Computed values

PET-OMAD-S (machine-learned potential) run on triclinic Al2Ga2S2Te3Se in P1 finished: cell volume per atom = 27.0 Å³/atom
DFT-r2SCAN run on monoclinic Sn16AuBa2 in C2/m finished: cell volume per atom = 36.7 Å³/atom
DFT-r2SCAN run on CsHgF2 in P21/c finished: cell volume per atom = 24.6 Å³/atom
DFT-r2SCAN run on tetragonal ZnNi4Fe3 in P4/mmm finished: cell volume per atom = 11.3 Å³/atom
DFT-r2SCAN run on MnAu3In in P21/m finished: cell volume per atom = 17.9 Å³/atom
DFT-r2SCAN run on chalcopyrite CuBSe2 finished: cell volume per atom = 16.9 Å³/atom
DFT-HSE06 run on Sr2P in I41/amd finished: cell volume per atom = 41.0 Å³/atom
MACE-MPA-0 (machine-learned potential) run on monoclinic Ni3Co2Fe3Mo2 in Pm, 1/1 superlattice finished: cell volume per atom = 11.9 Å³/atom
DFT-r2SCAN run on trigonal RhCrPtO6 in P-31c finished: cell volume per atom = 10.0 Å³/atom
DFT-r2SCAN run on NiGe4 in P4/nbm (remark: doubtful) finished: cell volume per atom = 17.1 Å³/atom
DFT-r2SCAN run on NbReSi2 in Pbam finished: cell volume per atom = 14.7 Å³/atom
DFT-HSE06 run on Ba3NF3 in P21/m finished: cell volume per atom = 22.9 Å³/atom
DFT-r2SCAN run on BaSrCuGe3 in Fmmm finished: cell volume per atom = 25.3 Å³/atom
DFT-r2SCAN run on orthorhombic AlPd6Cr in Cmmm finished: cell volume per atom = 14.7 Å³/atom
r²SCAN0 run on Cs3PrO3 in C2/m finished: cell volume per atom = 28.4 Å³/atom
r²SCAN+D3(BJ) run on Li2AgAuTiS4 in I222 finished: cell volume per atom = 20.0 Å³/atom
PET-OMat-S (machine-learned potential) run on orthorhombic InNa3P2 in Ibam finished: cell volume per atom = 25.6 Å³/atom; vs measured: InNa3P2 (P21/c): volume = 22.15 Å³/atom (diffraction)
DFT-r2SCAN run on SrIn2SnO6 in R-3 finished: cell volume per atom = 15.6 Å³/atom
PET-OMAD-S (machine-learned potential) run on tetragonal Pd18Ta2Cd3Zn in I4mm finished: cell volume per atom = 15.1 Å³/atom
DFT-r2SCAN run on tetragonal In6ScEu in P4/mmm finished: cell volume per atom = 24.2 Å³/atom
DFT-r2SCAN run on tetragonal AuYLa in P4/nmm finished: cell volume per atom = 29.8 Å³/atom
DFT-r2SCAN run on Mg4Pt3Ag in R-3m finished: cell volume per atom = 16.0 Å³/atom
DFT-PBEsol run on orthorhombic TaAcO4 in Cmc2_1 finished: cell volume per atom = 14.0 Å³/atom
MACE-MPA-0 (machine-learned potential) run on rhombohedral GaBP2 in R3m, +1.5% biaxial strain parallel to (10-10) finished: cell volume per atom = 16.1 Å³/atom